* perovskite KUO$_3$: HSE06 hybrid DFT (remark: without scattering by spins) HSE06 lattice thermal conductivity in the a direction at 300 K from the phonon BTE 6.60 W/m·K, phononic thermal conductivity κ$_{ph}$ parallel to the crystallographic b axis at 300 K from the BTE at the HSE06 level 6.60 W/m·K, lattice thermal cond. κ$_{latt}$ ∥ c (T = 300 K, HSE06, Boltzmann eq.) 6.60 W/m·K, HSE06-BTE average κ$_{lat}$ at 300 K with no isotope scattering 6.62 W/m·K, BTE-calculated κ$_{latt}$ in the direction of easiest heat flow at 300 K (DFT-HSE06) 6.60 W/m·K
* α-PbO2-type GeO$_2$: HSE06 hybrid DFT HSE06 lattice thermal conductivity in the a direction at 300 K from the phonon BTE 29.41 W/m·K, phononic thermal conductivity κ$_{ph}$ parallel to the crystallographic b axis at 300 K from the BTE at the HSE06 level 24.71 W/m·K, lattice thermal cond. κ$_{latt}$ ∥ c (T = 300 K, HSE06, Boltzmann eq.) 30.63 W/m·K, phonon mean free path at 50% cumulative lattice thermal conductivity at 300 K (BTE, HSE06) 73.3 nm, HSE06-BTE average κ$_{lat}$ at 300 K with no isotope scattering 29.31 W/m·K, four-phonon scattering fraction for heat-carrying phonons at 300 K (BTE, HSE06) 2.0 %; vs experiment: GeO2 (P42/mnm): thermal conductivity 52.9 W/(m K) (film, 1100 nm, along c, 300 K, time-domain thermoreflectance)